Simulation summary

Crystal & Symmetry & System & Theory & Remark & Result & experiment \\
\hline
Co$_{6}$Hf$_{3}$P$_{5}$ & Pmmn & - & r2SCAN & - & cell volume per atom 12.7 Å³/atom & - \\
Nd$_{2}$O$_{5}$Pd$_{2}$ & P4$_{2}$/m & - & r2SCANh & - & volumetric mass density 8.00 g/cm^3; energy above the convex hull of competing phases -56 meV atom⁻¹ & density = 8.074 g/cm³ (X-ray density, X-ray powder diffraction) \\
α-AlH$_{4}$Li & - & - & r2SCANh & - & computed lowest direct bandgap 6.06 eV; volumetric mass density 0.94 g/cm^3; energy above the convex hull of competing phases 27 meV atom⁻¹ & density = 0.92 g/cm³ (monoclinic, 298 K) \\
TlPm(SO4)2 & C2/m & - & r2SCAN & - & mean net atomic charge of Tl from Bader analysis 0.90 e; mean net atomic charge of Pm from Bader analysis 2.39 e; mean net atomic charge of S from Bader analysis 4.10 e; mean net atomic charge of O from Bader analysis -1.44 e & - \\
Nb$_{2}$O$_{8}$Sr$_{3}$ & R$\bar{3}$m & (11$\bar{2}$3) slab & r2SCAN & - & surface energy σ 0.72 J m⁻² & - \\
BaFe2As2 & I4/mmm & (103) surface, ending in Fe over As & r2SCAN & - & E$_{vac}$ − E$_{F}$ 3.55 eV & BaFe2As2 (122-type iron arsenide, I4/mmm): work function = 1.8 eV ((001) face, photoemission spectroscopy) \\
Al$_{2}$MgNi & Cmcm & - & r2SCAN & - & G 50.3 GPa; Young's modulus E 128 GPa; Poisson's coefficient ν 0.27; volumetric mass density 3.66 g/cm^3; K 94.0 GPa; universal elastic anisotropy (A$_{U}$) 0.57 & - \\
La3YAl8 & P3m1 & (0001) surface, ending in half a plane of Al over La and, on the other side, ending in half a plane of Al over La and 3 Al & r2SCAN & - & surface energy averaged over both terminations 1.04 J m⁻²; average isotropic surface stress (positive = tensile) 1.6 N/m & - \\
GaLi$_{2}$S$_{4}$Sc & I$\bar{4}$ & - & HSE06 & - & conduction-band effective mass 0.75 m_e & - \\
Cl$_{8}$Hg$_{2}$K$_{2}$Pt & C2/m & - & r2SCAN+rVV10 & - & 3p orbital population per Cl atom (occupied states) 5.5; chlorine 3p band centre (filled states only, valence band top at zero) -2.84 eV & - \\
ZnTe & F-43m & interstitial Cr & HSE06 & further charges may be stable & emission linewidth at 300 K for electron capture by the +2 charge state 0.28 eV & - \\
DyPtSi & Pnma & - & r2SCAN & - & G 68.5 GPa; Young's modulus E 177 GPa; Poisson's coefficient ν 0.29; volumetric mass density 11.5 g/cm^3; K 140 GPa; universal elastic anisotropy (A$_{U}$) 0.27 & - \\
O$_{7}$Sc$_{2}$Ti$_{2}$ & Fd$\bar{3}$m & P = 4 GPa & r2SCAN & - & computed minimum direct energy gap 2.808 eV & - \\
Ag$_{2}$Br$_{4}$Na & Imma & - & r2SCAN+rVV10 & - & DOS(E$_{F}$) 0.58 per eV per atom & - \\
AlMg$_{4}$Zn$_{2}$ & R$\bar{3}$m & - & r2SCAN & - & reflectance at a wavelength of 450 nm 80 %; reflectance at a wavelength of 550 nm 79 %; reflectance at a wavelength of 633 nm 80 %; reflectance at a wavelength of 650 nm 80 % & - \\
HNaO$_{8}$P$_{2}$Ti & Pc & temperature: 300 & r2SCAN+U & - & phonon thermal conductivity κ$_{ph}$ in the direction where it is highest, from the Boltzmann equation with r2SCAN+U at 300 K 3.59 W/mK; directionally averaged isotopically pure lattice thermal conductivity κ$_{lat}$ at 300 K from the Boltzmann transport equation with r²SCAN+U 2.51 W/mK; four-phonon scattering fraction for heat-carrying modes at 300 K from the Boltzmann transport equation with r2SCAN+U 20.0 %; mean free path at which the normalized cumulative κ$_{ph}$ reaches 0.5 at 300 K in r²SCAN+U BTE calculations 8.9 nm; κ$_{ph}$,a (300 K, r2SCAN+U BTE) 3.58 W/mK; lattice thermal conductivity along the b axis at 300 K (BTE, r2SCAN+U) 2.17 W/mK & - \\
NpO$_{4}$Tl$_{2}$ & I4/mmm & - & r2SCAN & - & electron density-of-states effective mass 5.6 m_e; effective density of states in the conduction band at 300 K 3.3e+20 cm^-3; separation between the lowest conduction band and the next one of the same spin 0.00 eV; effective mass of holes 45 m_e; hole DOS effective mass 21 m_e; N$_{v}$ at 300 K 2.5e+21 cm^-3 & - \\
OsSb2 & Pnnm & at 300 K & r2SCAN & - & ω at 50% κ$_{ph}$ accumulation (100 nm grains) 104 cm^-1; ω at 90% κ$_{ph}$ accumulation (100 nm grains) 170 cm^-1 & - \\
CaFeN$_{2}$Sr & C2/m & [100] axis strained uniaxially by -0.75% & r2SCAN & - & magnetic moment per atom 0.00 μB per atom & - \\
GeLi$_{8}$O$_{6}$ & P6$_{3}$cm & - & r2SCAN & - & second-order elastic constant C$_{11}$ 153 GPa; second-order elastic constant C$_{12}$ 46.7 GPa; second-order elastic constant C$_{13}$ 46.3 GPa; second-order elastic constant C$_{33}$ 147 GPa; second-order elastic constant C$_{44}$ 63.6 GPa & - \\
AsGa & - & nearest-neighbor N$_{\mathrm{As}}$–V$_{\mathrm{Ga}}$ pair & r2SCAN & - & (-/2-) level relative to the valence band maximum 0.27 eV; (2-/3-) level relative to the valence band maximum 0.51 eV & - \\
GeNi$_{2}$Sr$_{2}$ & C2/c & - & r2SCAN & - & partial DOS of Sr 4d states at E$_{F}$ per eV and Sr atom 0.41; partial DOS of Ni 3d states at E$_{F}$ per eV and Ni atom 0.54; partial DOS of Ge 4s states at E$_{F}$ per eV and Ge atom 0.024; partial DOS of Ge 4p states at E$_{F}$ per eV and Ge atom 0.74 & - \\
Al$_{3}$NZr$_{5}$ & P6$_{3}$/mcm & (10$\bar{1}$2) slab & r2SCAN & - & E$_{vac}$ − E$_{F}$ 4.01 eV & - \\
BiO$_{8}$P$_{2}$Y & I$\bar{4}$m2 & Cl$_{\mathrm{O}}$ center, 8i site, fractional coordinates 0.32, 0, 0.1, growth regime where this defect forms most readily & r2SCAN with HSE06 band edges & - & defect formation energy at the valence band maximum (q = +1) -0.55 eV; defect formation energy at the valence band maximum (q = 0) 3.76 eV; defect formation energy at the valence band maximum (q = -1) 7.03 eV & - \\
Co$_{5}$P$_{5}$V$_{4}$ & I$\bar{4}$ & - & PBEsol & - & directionally averaged hole effective mass (harmonic mean) 2.268 m_e & - \\
Hf$_{2}$N$_{2}$O & P1 & Hf$_{\mathrm{i}}$ center & HSE06 & further charges may be stable & (4+/3+) level relative to the valence band maximum 1.73 eV; (4+/3+) level's depth below the conduction band minimum 1.43 eV; (3+/2+) level relative to the valence band maximum 1.98 eV; (3+/2+) level's depth below the conduction band minimum 1.17 eV; (2+/+) level relative to the valence band maximum 2.66 eV; (2+/+) level's depth below the conduction band minimum 0.50 eV & - \\
alpha-cristobalite GeO$_{2}$ & P4$_{1}$2$_{1}$2 & - & an independent-particle absorption spectrum (r2SCAN, shifted to HSE06's gap) & - & computed energy of the absorption threshold above the fundamental gap 0.45 eV; Δn(589 nm) 0.032; real part of the complex refractive index at 589 nm 1.66 & GeO2 (hexagonal, P3121): size of the birefringence = 0.04; GeO2 (quartz, P3121): refractive index = 1.735 \\
HgAsP & R3m & - & r2SCAN+rVV10 and r2SCAN & - & largest squared electromechanical coupling factor for thickness-shear vibration 0.2 %; largest effective transverse piezoelectric coefficient of a clamped film 0.12 C m⁻²; max. energy harvesting FoM 0.1 GPa & - \\
Ag2 Au1 Te2 & C2/m, #12 & - & r2SCAN+rVV10 & - & 4d orbital population per Ag atom (occupied states) 9.9; centre of gravity of the occupied Ag 4d states with respect to the Fermi energy -4.44 eV; 5d orbital population per Au atom (occupied states) 9.6; centre of gravity of the occupied Au 5d states with respect to the Fermi energy -4.36 eV; 5s orbital population per Te atom (occupied states) 1.9; centre of gravity of the occupied Te 5s states with respect to the Fermi energy -11.64 eV & - \\
melt-quenched amorphous Si:H (67 at.% Si and 33 at.% H, mass density 1.836 g cm⁻³) & - & - & r2SCAN+rVV10 & a learned potential made the glass; the alloy has partly unmixed & specific heat capacity in the harmonic approximation at 100 K 0.331 kJ/(kg K); specific heat capacity in the harmonic approximation at 150 K 0.512 kJ/(kg K); specific heat capacity in the harmonic approximation at 200 K 0.662 kJ/(kg K); specific heat capacity in the harmonic approximation at 250 K 0.776 kJ/(kg K); specific heat capacity in the harmonic approximation at 300 K 0.860 kJ/(kg K); specific heat capacity in the harmonic approximation at 400 K 0.970 kJ/(kg K) & - \\
K$_{4}$MnMo$_{4}$O$_{15}$ & P$\bar{3}$ & - & HSE06 & - & computed energy band gap 4.04 eV & - \\
GaPt$_{3}$Ti & C2/c & - & r2SCAN & - & plasma frequency ω$_{p}$ 3.50 eV; RMS Fermi velocity 4.31 ×10⁵ m/s; product of electrical resistivity ρ and carrier mean free path λ 18.7 ×10⁻¹⁶ Ω m²; lowest plasma frequency ω$_{p}$ 2.45 eV; ħω_p (max) 4.54 eV; ρ × λ (best axis) 11.5 ×10⁻¹⁶ Ω m² & - \\